BLYP predicts that CdCl2-type cobalt chloride (remark: it relaxed far from the starting structure) has a formation energy from the elements of -0.67 eV/atom. As measured, CoCl2 (R-3m) has a formation enthalpy of -77.8 kcal/mol, or -1.12 eV/atom (298 K). r2SCAN+rVV10 predicts that NaAs4O6At (space group P6/mmm) has a valence-band separation Ev1 − Ev2 of 1.40 eV. r2SCAN+rVV10 shifted to the HSE06 gap predicts that C14H13F2N3O2S (space group P-1) has a direct absorption onset at α = 1 μm⁻¹ of 2.90 eV, a calculated absorption edge offset above Eg of 0.05 eV, a direct absorption onset at α = 10 μm⁻¹ of 2.95 eV, a direct absorption coefficient at 589 nm of 0.00 per μm and an ideal solar conversion efficiency of a 0.5 micron thick PV cell without phonon-assisted absorption of 3.7 %. r²SCAN gives Rb3Cd4F12 (space group Im-3m) a principal component of the electric field gradient at the rubidium site of 1.67 ×10²¹ V/m², a ηQ(Rb) of 0.00, a magnitude of the Rb quadrupole coupling constant of 5.38 MHz, a highest Rb NQR frequency of 2.69 MHz, a principal component of the electric field gradient at the cadmium site of 2.56 ×10²¹ V/m² and a ηQ(Cd) of 0.00. PBEsol+DMFT gives Ir4RuRe (space group P2/m) a long-time d-shell moment in the paramagnet (maximum over sites) of 0.070 μB, a maximum instantaneous local moment of a d shell of 1.550 μB and a ratio of the quasiparticle effective mass to the band mass of 1.031. r²SCAN predicts that BeSnP2 (space group I-42d) has a bulk elastic modulus of 79 GPa. r²SCAN gives plutonium(III) oxysulfide (Pu2O2S) (space group P6_3/mmc) a volume of 17.9 Å3/atom. Experiment gives Pu2O2S (P-3m1) a volume of 18.13 Å³/atom (diffraction). r²SCAN predicts that Y5RhAg4 (space group P4/mmm) has a ⟨V_Bader⟩(Y) of 16.6 Å³, a ⟨V_Bader⟩(Rh) of 28.3 Å³ and a ⟨V_Bader⟩(Ag) of 29.6 Å³. r²SCAN predicts that Ag2CuMg8 (space group C2/m) has an intensity reflection coefficient at 450 nm of 81 %, an intensity reflection coefficient at 550 nm of 80 %, an intensity reflection coefficient at 633 nm of 82 % and an intensity reflection coefficient at 650 nm of 82 %. r²SCAN predicts that GaRb3F6 (space group P-1) has a Pugh ratio (K/G) of 5.09, a P-wave velocity VP of 3.47 km/s, a shear-wave speed cs of 1.37 km/s, a mean sound velocity vm of 1.55 km/s, a θ_Debye of 176 K and a minimum phonon thermal conductivity of 0.50 W/mK. r2SCAN+rVV10 gives RuSbAs (space group P2_1/c) (temperature: 300) a lattice contribution to the thermal conductivity at 300 K, maximized over direction (Boltzmann equation, r2SCAN functional) of 22.94 W/mK, an average LTC at 300 K excluding isotope scattering, from r2SCAN Boltzmann transport calculations of 21.19 W/mK, a r2SCAN BTE 4ph share of heat-carrying phonon scattering at T = 300 K of 3.0 %, a Λ at κ_cum/κL = 0.5 (r2SCAN phonon BTE, 300 K) of 93.5 nm, a r2SCAN-BTE κl ∥ a at 300 K of 20.43 W/mK and a κph(300 K) parallel to b from the Peierls–Boltzmann equation at the r²SCAN level of 22.94 W/mK. HSE06 gives SrNiC2O6 (space group R-3) a calculated Eg of 5.37 eV.